Simulation summary

MgZnIn (No. 194)
functional: DFT-r2SCAN
energy above hull: 93 meV/atom
cohesive energy: 1.90 eV/atom
states at Fermi level: 0.33 per eV per atom
unenhanced Sommerfeld coefficient: 2.31 mJ/(mol K²)
density: 5.63 g/cm³

WIr2 (No. 63)
functional: DFT-r2SCAN
energy above hull: 100 meV/atom
cohesive energy: 7.67 eV/atom
states at Fermi level: 0.59 per eV per atom
unenhanced Sommerfeld coefficient: 4.20 mJ/(mol K²)
density: 21.44 g/cm³
formation energy with spin-orbit coupling: -0.259 eV/atom

LaY3Sb4 (No. 65)
functional: r2SCAN+rVV10
energy above hull: 12 meV/atom
cohesive energy: 4.98 eV/atom
states at Fermi level: 0.10 per eV per atom
unenhanced Sommerfeld coefficient: 1.92 mJ/(mol K²)
density: 6.00 g/cm³
formation energy with spin-orbit coupling: -1.424 eV/atom

Li4Pt2CdZn (P-4m2)
functional: DFT-r2SCAN
energy above hull: 0.0 meV/atom
cohesive energy: 3.05 eV/atom
states at Fermi level: 0.26 per eV per atom
unenhanced Sommerfeld coefficient: 4.80 mJ/(mol K²)
density: 8.44 g/cm³
formation energy with spin-orbit coupling: -0.504 eV/atom

YNiSn (No. 189)
functional: DFT-r2SCAN
energy above hull: 25 meV/atom
cohesive energy: 4.69 eV/atom
states at Fermi level: 0.36 per eV per atom
unenhanced Sommerfeld coefficient: 2.52 mJ/(mol K²)
density: 7.43 g/cm³
formation energy with spin-orbit coupling: -0.683 eV/atom

Pd8Ge2As (No. 12)
functional: DFT-r2SCAN
energy above hull: 5 meV/atom
cohesive energy: 4.38 eV/atom
states at Fermi level: 0.32 per eV per atom
unenhanced Sommerfeld coefficient: 8.4 mJ/(mol K²)
density: 10.63 g/cm³

HfTiV2Ge2 (No. 107)
functional: DFT-r2SCAN
energy above hull: 17 meV/atom
cohesive energy: 5.34 eV/atom
states at Fermi level: 0.38 per eV per atom
unenhanced Sommerfeld coefficient: 5.46 mJ/(mol K²)
density: 8.24 g/cm³
formation energy with spin-orbit coupling: -0.648 eV/atom

LaAg3Ga3 (No. 11)
functional: DFT-r2SCAN
energy above hull: 83 meV/atom
cohesive energy: 3.33 eV/atom
states at Fermi level: 0.37 per eV per atom
unenhanced Sommerfeld coefficient: 6.02 mJ/(mol K²)
density: 8.00 g/cm³

Y2IrGa (No. 123)
functional: DFT-r2SCAN
energy above hull: 108 meV/atom
cohesive energy: 5.30 eV/atom
states at Fermi level: 0.43 per eV per atom
unenhanced Sommerfeld coefficient: 4.08 mJ/(mol K²)
density: 8.63 g/cm³
formation energy with spin-orbit coupling: -0.737 eV/atom

Nb6MoRh (No. 139)
functional: DFT-r2SCAN
energy above hull: 26 meV/atom
cohesive energy: 6.38 eV/atom
states at Fermi level: 0.63 per eV per atom
unenhanced Sommerfeld coefficient: 11.92 mJ/(mol K²)
density: 9.17 g/cm³

CuMnPtO6 (No. 163)
functional: DFT-r2SCAN
energy above hull: 117 meV/atom
cohesive energy: 4.25 eV/atom
states at Fermi level: 0.19 per eV per atom
unenhanced Sommerfeld coefficient: 3.96 mJ/(mol K²)
density: 7.59 g/cm³
formation energy with spin-orbit coupling: -0.949 eV/atom

Mn2IrBr8 (No. 12)
functional: r2SCAN+U+rVV10
energy above hull: 21 meV/atom
states at Fermi level: 0.25 per eV per atom
unenhanced Sommerfeld coefficient: 6.5 mJ/(mol K²)
density: 5.19 g/cm³
formation energy with spin-orbit coupling: -0.809 eV/atom

Y5Ni2Te (No. 140)
functional: DFT-r2SCAN
energy above hull: 22 meV/atom
cohesive energy: 4.60 eV/atom
states at Fermi level: 0.77 per eV per atom
unenhanced Sommerfeld coefficient: 14.48 mJ/(mol K²)
density: 5.84 g/cm³
formation energy with spin-orbit coupling: -0.578 eV/atom

Ba2TiSe3S (Immm)
functional: r2SCAN+rVV10
energy above hull: 25 meV/atom
cohesive energy: 4.94 eV/atom
states at Fermi level: 0.03 per eV per atom
unenhanced Sommerfeld coefficient: 0.56 mJ/(mol K²)
density: 5.09 g/cm³

V12MoAl3 (No. 47)
functional: DFT-r2SCAN
energy above hull: 90 meV/atom
cohesive energy: 4.67 eV/atom
states at Fermi level: 1.17 per eV per atom
unenhanced Sommerfeld coefficient: 44.2 mJ/(mol K²)
density: 5.96 g/cm³

Ac2CuRuO6 (No. 87)
functional: r2SCAN+U
energy above hull: 0.0 meV/atom
states at Fermi level: 0.05 per eV per atom
unenhanced Sommerfeld coefficient: 1.1 mJ/(mol K²)
density: 9.17 g/cm³
formation energy with spin-orbit coupling: -2.468 eV/atom

BaRhPF (No. 129)
functional: DFT-r2SCAN
energy above hull: 9 meV/atom
cohesive energy: 5.18 eV/atom
states at Fermi level: 0.30 per eV per atom
unenhanced Sommerfeld coefficient: 2.88 mJ/(mol K²)
density: 6.14 g/cm³

LaRuAs2 (No. 139)
functional: DFT-r2SCAN
energy above hull: 76 meV/atom
cohesive energy: 5.00 eV/atom
states at Fermi level: 0.33 per eV per atom
unenhanced Sommerfeld coefficient: 3.08 mJ/(mol K²)
density: 7.51 g/cm³

TaCoP (No. 11)
functional: DFT-r2SCAN
energy above hull: 40 meV/atom
cohesive energy: 6.12 eV/atom
states at Fermi level: 0.61 per eV per atom
unenhanced Sommerfeld coefficient: 4.29 mJ/(mol K²)
density: 11.97 g/cm³
formation energy with spin-orbit coupling: -0.758 eV/atom

ScZr3 (Pmm2)
functional: DFT-r2SCAN
energy above hull: 17 meV/atom
cohesive energy: 5.27 eV/atom
states at Fermi level: 0.71 per eV per atom
unenhanced Sommerfeld coefficient: 6.72 mJ/(mol K²)
density: 5.60 g/cm³

EuIr2Si2 (No. 139)
functional: DFT-r2SCAN
energy above hull: 0.0 meV/atom
cohesive energy: 6.21 eV/atom
states at Fermi level: 0.51 per eV per atom
unenhanced Sommerfeld coefficient: 6.05 mJ/(mol K²)
density: 11.52 g/cm³
formation energy with spin-orbit coupling: -1.042 eV/atom
experiment: Sommerfeld coefficient 33 mJ/(mol K²) (at low temperatures, from the heat capacity, on a single crystal)

NbCoRh (No. 46)
functional: DFT-r2SCAN
energy above hull: 60 meV/atom
cohesive energy: 5.79 eV/atom
states at Fermi level: 0.59 per eV per atom
unenhanced Sommerfeld coefficient: 4.17 mJ/(mol K²)
density: 10.01 g/cm³

V3Ga2C (No. 213)
functional: DFT-r2SCAN
energy above hull: 27 meV/atom
cohesive energy: 5.02 eV/atom
states at Fermi level: 0.46 per eV per atom
unenhanced Sommerfeld coefficient: 6.54 mJ/(mol K²)
density: 7.02 g/cm³

CrMnFe2N (No. 123)
functional: DFT-r2SCAN
energy above hull: 206 meV/atom
cohesive energy: 4.31 eV/atom
states at Fermi level: 0.95 per eV per atom
unenhanced Sommerfeld coefficient: 11.20 mJ/(mol K²)
density: 6.72 g/cm³

LiSc3S4 (Cmmm)
functional: DFT-r2SCAN
energy above hull: 0.0 meV/atom
cohesive energy: 5.28 eV/atom
states at Fermi level: 0.36 per eV per atom
unenhanced Sommerfeld coefficient: 6.80 mJ/(mol K²)
density: 3.19 g/cm³

Fe5IrPt2 (No. 139)
functional: DFT-r2SCAN
energy above hull: 54 meV/atom
cohesive energy: 5.42 eV/atom
states at Fermi level: 0.76 per eV per atom
unenhanced Sommerfeld coefficient: 14.24 mJ/(mol K²)
density: 13.27 g/cm³
formation energy with spin-orbit coupling: -0.193 eV/atom

Y4NiRu3 (I4/mmm)
functional: DFT-r2SCAN
energy above hull: 14 meV/atom
cohesive energy: 5.33 eV/atom
states at Fermi level: 0.50 per eV per atom
unenhanced Sommerfeld coefficient: 9.36 mJ/(mol K²)
density: 7.65 g/cm³

La3Ir2 (No. 164)
functional: DFT-r2SCAN
energy above hull: 33 meV/atom
cohesive energy: 5.92 eV/atom
states at Fermi level: 0.68 per eV per atom
unenhanced Sommerfeld coefficient: 8.00 mJ/(mol K²)
density: 9.56 g/cm³
formation energy with spin-orbit coupling: -0.677 eV/atom

Au6SnSb2 (No. 43)
functional: DFT-r2SCAN
energy above hull: 69 meV/atom
cohesive energy: 3.19 eV/atom
states at Fermi level: 0.32 per eV per atom
unenhanced Sommerfeld coefficient: 6.84 mJ/(mol K²)
density: 13 g/cm³
formation energy with spin-orbit coupling: 0.025 eV/atom

MgNiPtAl (No. 216)
functional: DFT-r2SCAN
energy above hull: 75 meV/atom
cohesive energy: 4.63 eV/atom
states at Fermi level: 0.47 per eV per atom
unenhanced Sommerfeld coefficient: 4.40 mJ/(mol K²)
density: 9.21 g/cm³
formation energy with spin-orbit coupling: -0.704 eV/atom

AgPtO3 (No. 148)
functional: DFT-r2SCAN
energy above hull: 64 meV/atom
cohesive energy: 3.81 eV/atom
states at Fermi level: 0.51 per eV per atom
unenhanced Sommerfeld coefficient: 5.95 mJ/(mol K²)
density: 9.22 g/cm³
formation energy with spin-orbit coupling: -0.422 eV/atom

NbNi2Pd3 (No. 65)
functional: DFT-r2SCAN
energy above hull: 115 meV/atom
cohesive energy: 4.88 eV/atom
states at Fermi level: 0.73 per eV per atom
unenhanced Sommerfeld coefficient: 10.32 mJ/(mol K²)
density: 10.59 g/cm³